{"compound": "ThS", "space_group": "Fm-3m", "system": "compare: mixture", "method": "PBEsol", "PBEsol equilibrium volume [A^3/atom]": 22.59, "E_f (PBEsol) [eV atom⁻¹]": -1.956, "experiment": "volume 22.93 Å³/atom (diffraction), formation enthalpy -395.4 kJ/mol (298.15 K)"}